Calculated properties

## ScPd in Pm-3m
BEEF-vdW results
cell parameter a: 3.329 angstrom
experiment: a = 3.283 Å (experimental lattice constant quoted from earlier work)